Simulation summary

Within r2SCAN+rVV10, LaCrCl5F [I4mm, No. 107] (remark: doubtful) is found to have a hole mass (harmonic mean over directions) of 3.491 m_e. Within r2SCAN+rVV10, TlSc(SO4)2 [P-3m1, No. 164] is found to have a density of 3.96 g/cm³, an energy above competing phases of 12 meV/atom and a cohesive energy of 4.99 eV/atom. Hole transport in LiErO2 [P21/c, No. 14] was studied in r2SCAN+SOC, where its highest power factor over relaxation time (300 K) equals 52 ×10¹⁰ W/(m K² s), its highest power factor over relaxation time (600 K) equals 67 ×10¹⁰ W/(m K² s) and its highest power factor over relaxation time (900 K) equals 67 ×10¹⁰ W/(m K² s). Within r2SCAN+rVV10, amorphous titanium bismuth oxide (Bi/(Ti+Bi) = 0.4) (remark: a learned potential made the glass; this method failed its lab check; its conductivities tend to be low) is found to have a Allen-Feldman thermal conductivity (100 K) of 0.366 W/(m K), a Allen-Feldman thermal conductivity (150 K) of 0.531 W/(m K), a Allen-Feldman thermal conductivity (200 K) of 0.653 W/(m K), a Allen-Feldman thermal conductivity (250 K) of 0.740 W/(m K), a Allen-Feldman thermal conductivity (400 K) of 0.880 W/(m K) and a Allen-Feldman thermal conductivity (500 K) of 0.923 W/(m K). Within r²SCAN, La2Ir3PdGa4 [P-4m2, No. 115] is found to have a field gradient Vzz (La) of 3.64 ×10²¹ V/m², a field gradient's asymmetry (La) of 0.84, a quadrupole coupling size (La) of 18.1 MHz, a highest NQR line (La) of 3.59 MHz, a field gradient Vzz (Pd) of 9.61 ×10²¹ V/m² and a field gradient's asymmetry (Pd) of 0.00. Within r²SCAN, TiCo2Sn [P4/mmm, No. 123] (+0.5% biaxial strain in the (001) plane) is found to have a density of states within about 0.2 eV of the Fermi level of 0.201 states/eV per atom, a mean Fermi velocity of 5.455 10⁵ m/s, a spin polarisation near the Fermi level of 76.99 %, a largest spin moment on one atom of 1.300 μB, an energy relative to the unstrained cell of 0.643 meV/atom and a mean in-plane stress, positive in tension of 1.400 GPa. In the lab, unstrained TiCo2Sn (Fm-3m) shows an ordered moment of 1.03 μB (for Co, Moment per Co). bismuthinite (Bi2S3) (+3.6% shear strain between [010] and [100]) was studied in HSE06+D3, where its theoretical smallest direct gap equals 2.140 eV, its energy relative to the unstrained cell equals 0.459 meV/atom and its shear stress equals 0.157 GPa. Experimentally, Bi2S3 (Pnma) has a smallest direct gap of 1.7 eV (electrodeposited film). SO2F2 [P41212, No. 92] was studied in r2SCAN+SOC, where its valence spin splitting equals 7 meV, its valence spin splitting coefficient α equals 0.07 eV Å and its conduction spin splitting equals 0.00 meV. ScMg4Zr2 [I4/mmm, No. 139] was studied in r²SCAN, where its mean Bader charge (Sc) equals 0.80 e, its mean Bader charge (Mg) equals 0.04 e and its mean Bader charge (Zr) equals -0.42 e. ScMg2Rh2 [Cmmm, No. 65] was studied in r²SCAN, where its unscreened plasma energy of free electrons equals 4.76 eV, its least unscreened plasma energy over polarisations equals 4.12 eV, its lowest plasmon equals 10.17 eV, its plasmonic quality −ε1/ε2 at 633 nm equals 0.66, its sunlight absorbed by an opaque piece equals 38 % and its daylight through a 10 nm film equals 38 %. Li4RaSb2 [R-3m, No. 166] (-1% biaxial strain in the (0001) plane) was studied in PBEsol (remark: without LO-TO splitting), where its highest zone-center phonon equals 379 cm-1. Within optB86b-vdW, Mn2GeSe4 [Cmmm, No. 65] (remark: not the ground state; doubtful: it includes the strain energy of another functional's geometry) is found to have a formation energy of -0.3 eV/atom. Within r²SCAN, ZrTiCr2Ge2 [P4/nmm, No. 129] is found to have a bulk modulus of 120 GPa. Within r²SCAN, the 119Sn Mössbauer spectrum of Sr2Au4Sn3Ge [P-4m2] is found to have a mean isomer shift against CaSnO3 or SnO2 of 1.93 mm/s. Within r²SCAN, the CaCr2Al10 (210) surface [P4/nmm, No. 129] (terminated by 2 Al over 4 Al) is found to have a work function of 4.3 eV. Within r2SCAN with HSE06 band edges, a F-on-O antisite defect in Ba3Sc(CO3)F7 [Cmcm, No. 63] (site 8g at 0.1 0.59 0.25) (remark: further charges may be stable) is found to have a zero phonon line (hole capture at charge -1) of 3.59 eV, a relaxation energy (hole capture at charge -1) of 2.60 eV, a mean phonon energy (hole capture at charge -1) of 63 meV and a classical barrier to nonradiative capture (hole capture at charge -1) of 0.09 eV. PbHgBr2 [R-3m, No. 166] was studied in r2SCAN+rVV10, where its energy above hull equals 132 meV/atom, its cohesive energy equals 2.36 eV/atom, its density equals 6.43 g/cm³ and its formation energy with spin-orbit coupling equals -0.568 eV/atom. The (11-20) surface of Hf2VCN2 [P3m1] (4.7 Å film) was studied in r²SCAN, where its theoretical band gap equals 0.0 eV. I4/mmm Ba2ZnN2(001)/P4mm BaTiO3(100), coincidence cell 4 was studied in r2SCAN+rVV10, where its work of separation equals 1.34 J/m², its shortest distance across equals 1.82 Å and its interface dipole equals -2.21 eV. Zn2HgS2Te [I-4m2] was studied in r²SCAN, where its formation energy equals -0.6 eV/atom. PtCuGa4 [P4/mmm, No. 123] was studied in the Boltzmann equation for a metal (on r2SCAN's electron-phonon coupling, with PBEsol's spin-orbit correction), where its mean free path of electrons at 300 K in r2SCAN, with any correction for spin-orbit coupling equals 8.6 nm, its phonon-limited resistivity at 300 K equals 11.67 μΩ cm, its resistivity at 300 K of a square wire 8 nm wide in r2SCAN, with any correction for spin-orbit coupling equals 21.6 μΩ cm, its Drude lifetime of the electrons at 300 K in r2SCAN, with any correction for spin-orbit coupling equals 7.6 fs, its ratio of the highest to the lowest resistivity by direction in r2SCAN, with any correction for spin-orbit coupling equals 1.09 and its phonon-limited resistivity at 300 K along the best direction in r2SCAN, with any correction for spin-orbit coupling equals 11.34 μΩ cm. Ag2CuSbS4 [I-42m] was studied in r²SCAN, where its elastic constant (C11) equals 71.9 GPa, its elastic constant (C12) equals 52.6 GPa, its elastic constant (C13) equals 55.4 GPa, its elastic constant (C33) equals 86.7 GPa, its elastic constant (C44) equals 22.3 GPa and its elastic constant (C66) equals 28.9 GPa. the Co2PtNiCu4 (11-20) surface [P3m1, No. 156] (3.8 Å film) was studied in PBEsol+DMFT, where its largest lasting moment of a d shell in the paramagnet equals 1.791 μB and its largest instantaneous moment of a d shell equals 1.917 μB. Within r2SCAN+rVV10, the OsGa3 (212) surface [P42/mnm, No. 136] (remark: may be polar) is found to have a surface energy of 1.8 J/m2.